With GGA-PBEsol, we obtain for monoclinic CaCdV2O7 [C2, #5] a mean electronic relative permittivity of 4.238, a mean linear thermal expansion coefficient at 300 K of 3.448 10⁻⁶/K, a mean Grüneisen parameter at 300 K of 0.386, a heat capacity at constant pressure at 300 K of 208.6 J/(mol K), an entropy at 298.15 K of 242.4 J/(mol K) and a long-wavelength refractive index (mean over directions) of 2.059.
Calculations on tetragonal Sr4MgFe2O6S2 [P-4m2, #115] with r²SCAN yield a vibrational entropy (50 K) of 22 J/(mol K), a vibrational entropy (100 K) of 98 J/(mol K), a vibrational entropy (200 K) of 250 J/(mol K), a vibrational entropy (298 K) of 370 J/(mol K), a vibrational entropy (600 K) of 609 J/(mol K) and a vibrational entropy (1000 K) of 795 J/(mol K).
With PET-OMAD-S (machine-learned potential), we obtain for TaNbC2 [Pmmn] a lowest optical phonon at the zone centre (negative if imaginary) of 85.17 cm⁻¹, a mean linear thermal expansion coefficient at 300 K of 6.341 10⁻⁶/K, a mean Grüneisen parameter at 300 K of 1.964, a heat capacity at constant pressure at 300 K of 75.32 J/(mol K) and an entropy at 298.15 K of 87.44 J/(mol K).
With r²SCAN+DMFT at 600 K with a fixed double counting, we obtain for orthorhombic CoNi3Si2 [Pmn21, #31] (double counting: fixed, bands: r2scan, kelvin: 600) a magnetic ions' share of the states at the poorer edge of the gap by DMFT, taken as 0 if there is no gap or a wide band sets it of 0.00 % and an electronic heat capacity coefficient by DMFT of 6 mJ/(mol K²).
With harmonic phonons in HSE06 (as a correction to r²SCAN's), we obtain for monoclinic Al10Si2O19 [Pm, #6] a vibrational entropy at 298 K by HSE06 of 375 J/(mol K), a harmonic heat capacity at 298 K by HSE06 of 480 J/(mol K), a ratio of the lowest phonon gap's upper edge to its lower (1 if there is no gap) by HSE06 of 1.03, a highest phonon at Γ without the LO shift by HSE06 of 1239 cm⁻¹, a most imaginary phonon (negative, or 0 if there is none) by HSE06 of 0 cm⁻¹ and a lowest optical phonon at Γ (negative if imaginary) by HSE06 of 67 cm⁻¹.
With r²SCAN+rVV10, we obtain for monoclinic VSbSe [C2/m, #12] an energy above hull of 211 meV/atom, a cohesive energy of 3.98 eV/atom, a states at Fermi level of 0.38 per eV per atom, an unenhanced Sommerfeld coefficient of 2.70 mJ/(mol K²), a density of 5.93 g/cm³ and a formation energy with spin-orbit coupling of -0.498 eV/atom.
Calculations on the tetragonal LuCrO4 (110) surface [I41/amd, #141] (4.9 Å thick film) with PBEsol+DMFT yield an electronic heat capacity coefficient γ of 40.440 mJ/(mol K²).
Calculations on hexagonal Y3CuGa3Si2 [P-62m, #189] with r²SCAN yield an energy above hull of 120 meV/atom, a cohesive energy of 4.45 eV/atom, a states at Fermi level of 0.35 per eV per atom, an unenhanced Sommerfeld coefficient of 7.47 mJ/(mol K²) and a density of 5.76 g/cm³.
Calculations on hexagonal Y3CoAl3Si2 [P-62m, #189] with PBEsol+DMFT yield an electronic heat capacity coefficient γ of 7.227 mJ/(mol K²).
Calculations on hexagonal titanium monophosphide (TiP) [P63/mmc, #194] with r²SCAN yield an energy above hull of 47 meV/atom, a cohesive energy of 5.30 eV/atom, a states at Fermi level of 0.74 per eV per atom, an unenhanced Sommerfeld coefficient of 3.50 mJ/(mol K²) and a density of 4.13 g/cm³. In the lab, TiP (phase not stated) shows a density of 4.08 g/cm³ (hexagonal).
Calculations on orthorhombic platinum ditelluride (PtTe2) [Pnma, #62] with r²SCAN+rVV10 yield an energy above hull of 66 meV/atom, a cohesive energy of 4.07 eV/atom, a states at Fermi level of 0.37 per eV per atom, an unenhanced Sommerfeld coefficient of 2.61 mJ/(mol K²), a density of 9.92 g/cm³ and a formation energy with spin-orbit coupling of -0.333 eV/atom. When PtTe2 (P-3m1) is measured, the formation enthalpy is -81 kJ/mol (powder, 298.15 K, calorimetry). When PtTe2 (moncheite, P-3m1) is measured, the density is 10.16 g/cm³.
Calculations on La2Zn5Ge3 [Ibam] with r²SCAN yield an energy above hull of 12 meV/atom, a cohesive energy of 3.22 eV/atom, a states at Fermi level of 0.24 per eV per atom, an unenhanced Sommerfeld coefficient of 5.7 mJ/(mol K²) and a density of 7.03 g/cm³.